Simulation summary

compound & symmetry & system & method & remark & E$_{vac}$ − E$_{VBM}$ [eV] & expt. \\
\hline
ordered BeSiAs$_{1.5}$P$_{0.5}$(11$\bar{1}$) surface & No. 5 & SiAs-terminated, with BeAs beneath, from the bulk band edges & HSE & - & 5.68 & - \\
melilite-type ZnCa$_2$Ge$_2$O$_7$(110) surface & - & Ca-terminated, with 2 O beneath, from the bulk band edges & r²SCAN & - & 6.69 & - \\
Ba$_2$GdB$_2$O$_6$Cl(101) surface & No. 11 & Cl-terminated, with 2 O beneath, from the bulk band edges & r²SCAN & - & 6.12 & - \\
NiCaH$_3$BP$_2$O$_{10}$(11$\bar{1}$) surface & No. 15 & O-terminated, with H (out of HO) and BO$_2$ beneath, from the bulk band edges & HSE & - & 7.92 & - \\
C$_2$H$_6$K$_3$O$_8$P(100) surface & No. 2 & terminated by half a layer of O, with H beneath, from the bulk band edges & HSE & - & 6.60 & - \\
Cr$_2$NiCuO$_8$(112) surface & No. 12 & O-terminated, with 2 O beneath, from the bulk band edges & r2SCAN+U & - & 7.25 & - \\
LaCN$_2$F(110) surface & No. 63 & F-terminated, with La beneath, from the bulk band edges & r²SCAN & - & 5.65 & - \\
tetragonal calcium titanate perovskite(100) surface & - & O-terminated, with CaTiO beneath, from the bulk band edges & HSE & - & 7.29 & - \\
alpha-ZnP2 & P43212 & (001) surface & r²SCAN & - & 5.16 & - \\
Ba$_3$Cr$_2$O$_8$ (barium chromate(V)) & No. 5 & (001) surface plane, Ba-terminated, with 3 O beneath, from the bulk band edges & r2SCAN+U & - & 2.39 & - \\
HgNO$_3$I & No. 62 & 2D slab, number of layers: 2 & PBEsol+D3(BJ) & - & 6.45 & - \\
AlGeTe$_3$ & No. 162 & 2D slab, 1L & vdW-DF-cx & - & 5.36 & - \\
ordered Mg$_{0.4}$Cd$_{0.2}$Zn$_{0.4}$Se(100) surface & No. 119 & 4.1 Å thin film & GGA-PBEsol & - & 5.83 & - \\
BaCrO$_4$ (barium chromate) & No. 141 & (100) surface plane, 3.9 Å thin film & HSE & - & 7.78 & - \\
LaAu$_2$S$_4$O$_{16}$(100) surface & No. 12 & terminated by 2 O, with 2 O beneath, from the bulk band edges & HSE & - & 8.49 & - \\
Sn$_2$FeLiO$_6$(001) surface & No. 15 & 5.5 Å thin film & r²SCAN & not the ground state & 6.65 & - \\
Ni$_2$WC$_8$N$_8$(101) surface & No. 140 & C-terminated, with C (out of CN), N (out of CN) and N beneath, from the bulk band edges & r²SCAN & - & 5.10 & - \\
CaSnO$_3$ (calcium stannate) & No. 63 & (110) surface plane, 6.0 Å thin film & GGA-PBEsol & - & 5.10 & CaSnO3 (Pnma): surface ionisation energy = 8.305 eV (film, 12 nm, in situ UPS) \\
α-yttrium disilicate(100) surface & No. 2 & - & r²SCAN & - & 7.22 & - \\
BeCaSbH(11$\bar{2}$0) surface & No. 156 & - & r²SCAN & - & 4.70 & - \\
Zr$_3$As$_4$O$_{20}$(1$\bar{1}$1) surface & No. 2 & terminated by O (out of 3 O), with 2 O (out of 3 O) and O beneath, from the bulk band edges & HSE & - & 8.25 & - \\
AgF (silver fluoride) & No. 194 & (10$\bar{1}$0) surface plane, Ag-terminated, with 2 F beneath, from the bulk band edges & r²SCAN & - & 5.82 & - \\
AgInSeS & Cc & (11-1) surface, ending in Ag over S, from the bulk band edges & r2SCAN+rVV10 & - & 5.67 & - \\
MnBaB$_2$O$_5$(001) surface & No. 14 & Mn-terminated, with O beneath, from the bulk band edges & HSE & - & 5.34 & - \\